{"formula": "Mg₃₀CoMnO₃₂", "sg": "P4/mmm", "xc": "r2SCAN+U", "volume [Å³ per atom]": 9.4}
{"formula": "Mn₂RhSe₄", "sg": "C2/m", "case": "moments aligned in the same direction", "xc": "r2SCAN meta-GGA", "remark": "doubtful", "volume [Å³ per atom]": 19.7}
{"formula": "Ti₂MnSi₂", "sg": "Immm", "xc": "r2SCAN meta-GGA", "volume [Å³ per atom]": 14.5}
{"formula": "Ni₅Cu₃In₄", "sg": "P3m1", "case": "at a pressure of 4 GPa", "xc": "DFT (PBEsol)", "volume [Å³ per atom]": 13.4}
{"formula": "SrCaZnTeO6", "sg": "Cm", "xc": "DFT (PBEsol)", "volume [Å³ per atom]": 12.2}
{"formula": "ScZrRhSi₂", "sg": "C2/m", "xc": "r2SCAN meta-GGA", "volume [Å³ per atom]": 16.8}
{"formula": "Ba2Cu2Ga", "sg": "R-3m", "xc": "r2SCAN+rVV10", "volume [Å³ per atom]": 29.9}
{"formula": "Li₃UO₃N", "sg": "Immm", "xc": "r2SCAN meta-GGA", "volume [Å³ per atom]": 10.4}
{"formula": "La(NO3)3", "sg": "P21/c", "xc": "r2SCAN+rVV10", "volume [Å³ per atom]": 13.6}
{"formula": "TiV₂MoO₁₀", "sg": "Pmn2₁", "xc": "r2SCAN+U", "volume [Å³ per atom]": 15.7}
{"formula": "Na₂YbMgS₃", "sg": "Pnma", "xc": "r2SCAN meta-GGA", "volume [Å³ per atom]": 21.4}
{"formula": "TlBiCl₆", "sg": "R3̄m", "xc": "HSE06 hybrid DFT", "volume [Å³ per atom]": 34.9}
{"formula": "SrMoS₃", "sg": "Pm3̄m", "xc": "rMS-RPBEl", "volume [Å³ per atom]": 21.8}
{"formula": "CdHgO2", "sg": "Pmmn", "xc": "r2SCAN+D3(BJ)", "volume [Å³ per atom]": 13.5, "experiment": "CdHgO2 (C2/m): volume = 15.04 Å³/atom (diffraction)"}
{"formula": "AgLaSn", "sg": "P6₃/mmc", "xc": "OFR2", "volume [Å³ per atom]": 26.3}
{"formula": "Ag₂GaAlTe₄", "sg": "I4̄", "xc": "r2SCAN meta-GGA", "volume [Å³ per atom]": 30.7}
{"formula": "Pb₅Hf₃Ti₂O₁₅", "sg": "R3m", "case": "at a pressure of 5 GPa", "xc": "r2SCAN meta-GGA", "volume [Å³ per atom]": 13.1}
{"formula": "Sc₃InSe₆", "sg": "R3", "xc": "r2SCAN0", "volume [Å³ per atom]": 24.4}
{"formula": "Ni₂Cu₂Al", "sg": "I4/mmm", "case": "biaxially strained by +2% in the (001) plane", "xc": "r2SCAN+rVV10", "volume [Å³ per atom]": 11.3}
{"formula": "Ni₂Ge", "sg": "P6₃/mmc", "case": "biaxially strained by -1% in the (0001) plane", "xc": "DFT-LDA", "volume [Å³ per atom]": 11.0}
{"formula": "Ti₂Sn", "sg": "P6₃/mmc", "case": "uniaxial strain ∥ [112̄0]: +1.5%", "xc": "r2SCAN+rVV10", "volume [Å³ per atom]": 18.1, "experiment": "unstrained Ti2Sn (P63/mmc): volume = 17.81 Å³/atom (diffraction)"}
{"formula": "AuSbSe2", "sg": "R-3m", "xc": "r2SCAN+rVV10", "volume [Å³ per atom]": 29.7}
{"formula": "Sr₄AlRuO₈", "sg": "Cmmm", "xc": "r2SCAN meta-GGA", "volume [Å³ per atom]": 13.2}
{"formula": "ScOs2", "sg": "P63/mmc", "xc": "rev-vdW-DF2", "volume [Å³ per atom]": 16.5}